DFT results

| Compound | Space group | Case | Method | Volume [Å³ per atom] | lab value |
|---|---|---|---|---|---|
| FeTa2Se6 | P-31m, no. 162 | - | r2SCAN+rVV10 | 22.4 | - |
| LaPtGa | Pnma, no. 62 | spin-unpolarized | r2SCAN | 21.6 | - |
| Y2CoMnO6 | P21/c, no. 14 | - | r2SCAN+U+rVV10 | 10.9 | - |
| PaRu2OsB | P4/mmm, no. 123 | - | r2SCAN | 14.7 | - |
| CsLiMoO4 | F-43m | - | r2SCAN | 21.3 | - |
| BaFeO3 | I4/mmm | - | r2SCAN | 12.4 | BaFeO3 (R3m): volume 13.08 Å³/atom (293 K, diffraction) |
| Mn3SnB | Pm-3m | - | r2SCAN | 14.5 | - |
| Cs2AgAs | Cmcm, no. 63 | - | PBE | 38.4 | - |